DFT results

## Bi2S6O21 (#2)
r2SCAN results
elastic constant (C44): 25.2 GPa
elastic constant (C55): 17.6 GPa
elastic constant (C66): 16.8 GPa
elastic constant (C14): -1.2 GPa
elastic constant (C15): -7.2 GPa
elastic constant (C16): 2.0 GPa

## Li3MgGeP3 (#20)
r2SCAN results
shear modulus: 38 GPa
Young's modulus: 93 GPa

## Mo2RhCu5 (#38)
PET-OMat-S (machine-learned potential) results
bulk modulus: 175 GPa

## TlCuIO6 (P312)
HSE06 results
sizes of the largest moments within atomic spheres (Cu): 0.77 μB

## ordered GeTe0.5Se0.5 (#160)
r²SCAN with spin–orbit coupling results
remark: The undoped crystal's own electrons and holes change the coefficient by 10 μV/K or more up to 10¹⁸ per cm³ at 300 K, up to 10¹⁹ at 600 K and up to 10²⁰ at 900 K, and the second set's often at heavier doping and lower temperature too. Those values, of which some even have their sign reversed, hang on the gap, and on giving electrons and holes the same relaxation time. r2SCAN usually makes a gap too narrow. HSE06 gives these bands a gap of 0.30 eV
undoped Seebeck coefficient (300 K): -92 μV/K
undoped Seebeck coefficient (600 K): -89 μV/K
undoped Seebeck coefficient (900 K): -88 μV/K

## Sb1.5Y0.5S3 (Pnma), random alloy
HSE06 results
calculated band gap: 2.15 eV

## NaB12 (Fm-3m), (210) surface
r2SCAN results
surface energy: 1.78 J/m2

## LaYRhPt (Amm2)
r2SCAN results
unscreened plasma energy of free electrons: 3.98 eV
least unscreened plasma energy over polarisations: 3.35 eV
lowest plasmon: 11.55 eV
sunlight absorbed by an opaque piece: 45 %
daylight through a 10 nm film: 23 %
width of hyperbolic range: 0.00 eV

## Lu2Si2O7 (lutetium disilicate) (#96), (101) surface, terminated by O over O, from the bulk band edges
HSE06 results
surface electron affinity: 1.44 eV

## Rb6MgS4 (#186)
r²SCAN+rVV10 results
mean on site force constant (Rb): 34 N/m
mean on site force constant (Mg): 101 N/m
mean on site force constant (S): 65 N/m

## Ni2IrGe (P4/mmm)
r2SCAN results
log moment slope with log volume: 2.07
hydrostatic bulk modulus: 236 GPa

## CaIrF6 (#148)
r²SCAN shifted to the HSE06 gap results
refractive index at 589 nm (across c): 1.66
refractive index at 589 nm (along c): 1.82

## ZrNi4P2 (#136)
r2SCAN results
phonon-limited resistivity at 300 K along the best direction: 36.87 μΩ cm

## NaSmSe2 (R-3m), at 300 K
r²SCAN+rVV10 results
median speed (heat carriers along the best direction): 1.5 km/s
median lifetime (heat carriers along the best direction): 11 ps

## Mg4Pd5In (#123)
r2SCAN results
reflectance (450 nm): 47 %
reflectance (550 nm): 59 %
reflectance (633 nm): 71 %
reflectance (650 nm): 73 %

## L12 Pd3Fe
HSE06 results
magnetic moment: 1.14 μB/atom
measured: saturation moment per atom 1.09 μB (experimental moment per formula unit)

## CsFeAlH6 (#149)
r²SCAN with spin–orbit coupling results
valence spin splitting: 79 meV
conduction spin splitting: 0.00 meV

## CsSnSb (#186)
r²SCAN+rVV10 results
hydrostatic bulk modulus: 24.6 GPa

## Ba2CuZn (#160), at 3 GPa
PBEsol results
volume: 29.7 Å³/atom

## Sn2OF2 (#12)
r²SCAN and r²SCAN+rVV10 results
electronic permittivity: 4.52
ionic permittivity: 12.8
refractive index: 2.13
birefringence: 0.187
reflectance below the gap: 0.130
electronic polarisability: 11.6 Å³ per formula unit

## SrAuZn2Al (#107)
r2SCAN results
volume: 21.0 Å³/atom

## AmCm4O10 (#166)
HSE06 results
calculated band gap: 0.00 eV

## WMoRhPt (#47)
r2SCAN results
resistivity at 300 K: 16.1 μΩ cm

## MgGa2SnN4 (#121)
PBEsol results
electron effective mass: 0.13 m_e